DFT results

According to HSE06+D3(BJ), sudovikovite (PtSe<sub>2</sub>) (+0.5% uniaxial deformation along [11-20]) (remark: doubtful: it relaxed to a cell whose proportions differ from the given one's by over 8%) has a lowest optical phonon at the zone centre (negative if imaginary) of 187.4 cm⁻¹. According to r2SCAN with HSE06 band edges, N on Ge's site in SrMgGe (space group Pnma) has a zero phonon line (electron capture at charge +1) of 0.23 eV, a relaxation energy (electron capture at charge +1) of 0.23 eV, a mean phonon energy (electron capture at charge +1) of 22 meV, a lower bound on the Huang Rhys factor (electron capture at charge +1) of 10.3 and a classical barrier to nonradiative capture (electron capture at charge +1) of 0.00 eV. At the DFT-r2SCAN level, Ni3Pd2Pt (space group P-1) shows an electrons per atom (filled shells, Ni 3d) of 8.7, a band centre from the Fermi level (filled shells, Ni 3d) of -2.07 eV, an electrons per atom (filled shells, Pd 4d) of 9.3, a band centre from the Fermi level (filled shells, Pd 4d) of -3.19 eV, an electrons per atom (filled shells, Pt 5d) of 9.0 and a band centre from the Fermi level (filled shells, Pt 5d) of -3.64 eV. At the r2SCAN+rVV10 level, Cs<sub>2</sub>AgCl<sub>3</sub> (space group Pnma, No. 62) shows a highest phonon frequency of 215 cm-1, a highest longitudinal phonon frequency at gamma of 213 cm-1, a mean phonon frequency of 98 cm-1, a Debye temperature of the mean phonon frequency of 189 K, a widest phonon gap of 20 cm-1 and a zero point energy of 18.3 meV/atom. At the DFT-r2SCAN level, Ti3RhZn2 (space group P4mm) shows a states at the Fermi level of 0.59 per eV per atom. According to MACE-MPA-0 (machine-learned potential), Hf<sub>2</sub>CrMn (space group Fm-3m, No. 225) (-3% axial strain along [111] at fixed cross-section) has an energy relative to the unstrained cell of 9.154 meV/atom and a uniaxial stress, positive in tension of -6.214 GPa. According to r2SCAN+rVV10, PtO2 on GaGeTe has a binding energy of 15.3 meV/Å², a spacing of 3.16 Å and an interface dipole of 0.332 eV. According to DFT-HSE06, a pair made of a Si atom occupying a Zn lattice site and a F atom occupying an O lattice site in ZnO has a net spin moment (charge +3) of 0 μB. At the PBEsol+DMFT level, TiVN (space group P3m1, No. 156) shows a largest lasting moment of a d shell in the paramagnet of 0.187 μB, a largest instantaneous moment of a d shell of 1.849 μB and a mass enhancement of the quasiparticles of 1.305. At the DFT-r2SCAN level, La2Pd4SbAs3 (space group P-4m2) shows a unscreened plasma energy of free electrons of 3.66 eV, a least unscreened plasma energy over polarisations of 3.08 eV, a lowest plasmon of 13.87 eV, a sunlight absorbed by an opaque piece of 46 %, a daylight through a 10 nm film of 31 % and a width of hyperbolic range of 0.00 eV. At the r2SCAN+rVV10 level, orthorhombic AlInN<sub>2</sub> (100) [wurtzite (11-20)] covered by cubic NaCl (100) shows a work of separation of 1.12 J/m², a shortest distance across of 2.29 Å and an interface dipole of -2.40 eV. At the DFT-r2SCAN level, Tb4Co3Ga16 (space group P4/mmm) (remark: metallic, and in good metals electrons carry most of the heat) shows a bulk over shear modulus of 1.46, a longitudinal sound speed of 4.80 km/s, a transverse sound speed of 2.87 km/s, a mean sound speed of 3.18 km/s, a Debye temperature of 367 K and a minimum lattice thermal conductivity of 0.88 W/(m K). At the DFT-HSE06 level, TaNb<sub>2</sub>Te<sub>2</sub>Se<sub>4</sub> (space group P3m1, No. 156) shows a sizes of the largest moments within atomic spheres (Nb) of 0.62 μB and a sizes of the largest moments within atomic spheres (Ta) of 0.39 μB. At the band alignment (HSE06, as a correction to r2SCAN) level, Hg<sub>3</sub>W<sub>2</sub>O<sub>9</sub>(001) surface (space group P2<sub>1</sub>/m, No. 11) shows a barrier for electrons from cubic SiC by HSE06 of 0.73 eV, a barrier for holes from cubic SiC by HSE06 of 0.56 eV and a limiting barrier from cubic SiC by HSE06 at the most stable face of 0.56 eV. According to r2SCAN+rVV10 with HSE06 band edges, V on Sc's site in ScInS3 (space group Cmc21) has an emission width at 300 K (hole capture at charge -1) of 0.30 eV. According to DFT-r2SCAN, Er<sub>2</sub>CuGe<sub>4</sub>O<sub>12</sub> (space group P-1, No. 2) has a formation energy of -2.3 eV per atom. According to DFT-r2SCAN, La2CrO2Se2 (space group P-1) (at 300 K) has a frequency below which heat is carried in 100 nm grains (50%) of 72 cm-1 and a frequency below which heat is carried in 100 nm grains (90%) of 355 cm-1. At the DFT-r2SCAN level, FeCoNi2 (space group Pm) shows a density of states within about 0.4 eV of the Fermi level of 0.808 states/eV per atom, a spin polarisation near the Fermi level of -63.51 % and a largest spin moment on one atom of 3.000 μB. At the DFT-r2SCAN level, Sc2Pd3Si5 (space group Ibam) shows an absorption of a small sphere in water (400 to 700 nm) of 14 μm²/μm³ and an absorption of a small sphere in water (700 to 1350 nm) of 5.1 μm²/μm³. At the a hydrogen-like model (on r2SCAN's band mass) level, a Li interstitial in MgZn<sub>2</sub>S<sub>3</sub> (space group Cmc2<sub>1</sub>, No. 36) (remark: a hydrogen-like estimate) shows a defect's donor level, below the conduction-band bottom of 0.05 eV and a defect's deepest level, from the nearer band edge of 0.05 eV. According to r2SCAN+rVV10, CrNbSe<sub>4</sub>S (space group P2<sub>1</sub>/m, No. 11) (temp. 300 K) has a median speed (heat carriers along the worst direction) of 1.1 km/s and a median lifetime (heat carriers along the worst direction) of 50 ps. According to DFT-r2SCAN, Ga<sub>2</sub>Ti<sub>2</sub>O<sub>7</sub> (space group C2/m, No. 12) has a density of 4.42 g/cm³, an energy above competing phases of 26 meV/atom and a cohesive energy of 5.91 eV/atom. At the r2SCAN+rVV10 level, cubic SrZrO<sub>3</sub> (100) covered by fcc Al (100) (remark: this method failed a lab check: work of separation) shows a work of separation of 1.34 J/m². According to DFT-r2SCAN, a (112)-oriented Ba₂InGa₃Al₄ surface (space group No. 115) (outermost layer GaAl, subsurface Ba₂InGaAl₂) has an outer atoms move out from slab middle (Al) of -0.09 Å and an outer atoms move out from slab middle (Ga) of -0.32 Å. At the DFT-r2SCAN level, SrMg<sub>7</sub>Zn<sub>5</sub> (space group Imm2, No. 44) shows a shear modulus of 32.7 GPa, a Young's modulus of 80.3 GPa, a Poisson ratio of 0.23, a density of 3.75 g/cm³, a hydrostatic bulk modulus of 49.0 GPa and a universal anisotropy index of 0.14. According to r2SCAN+U, LiBiMnF<sub>6</sub> (space group P-31c, No. 163) has a field gradient Vzz (F) of 6.02 ×10²¹ V/m² and a field gradient's asymmetry (F) of 0.63. At the DFT-HSE06 level, CeAsO<sub>3</sub> (space group P2<sub>1</sub>/c, No. 14) shows a calculated least direct gap of 3.84 eV. According to r2SCAN+rVV10, hexagonal MoS<sub>2</sub> (0001) covered by rhombohedral CdCl<sub>2</sub> (0001) has a work of separation of 0.239 J/m², a shortest distance across of 3.46 Å and an interface dipole of -0.0389 eV. At the DFT-r2SCAN level, Ba<sub>4</sub>Ru<sub>3</sub>PoO<sub>12</sub> (space group C2/m, No. 12) shows an electrons per atom (filled shells, Ba 5p) of 5.9, a band centre from the valence band top (filled shells, Ba 5p) of -12.37 eV, an electrons per atom (filled shells, Ru 4d) of 5.9, a band centre from the valence band top (filled shells, Ru 4d) of -3.66 eV, an electrons per atom (filled shells, Po 6p) of 1.5 and a band centre from the valence band top (filled shells, Po 6p) of -6.36 eV. According to DFT-r2SCAN, LiCaRhF<sub>6</sub> (space group P-31c, No. 163) has a quadrupole coupling size (Ca) of 1.23 MHz, a highest NQR line (Ca) of 0.263 MHz, a field gradient Vzz (Rh) of -1.00 ×10²¹ V/m², a field gradient's asymmetry (Rh) of 0.00, a field gradient Vzz (F) of 13.8 ×10²¹ V/m² and a field gradient's asymmetry (F) of 0.25. According to DFT-HSE06, ZrO<sub>2</sub> (space group Pbcn, No. 60) has a calculated band gap of 6.0 eV. When ZrO2 (P21/c) is measured, the band gap is 5.5 eV. According to DFT-r2SCAN, La<sub>4</sub>Pd<sub>12</sub>Sn (space group Im-3m, No. 229) has a permittivity at 633 nm (ε1) of 9.3 and a permittivity at 633 nm (ε2) of 16.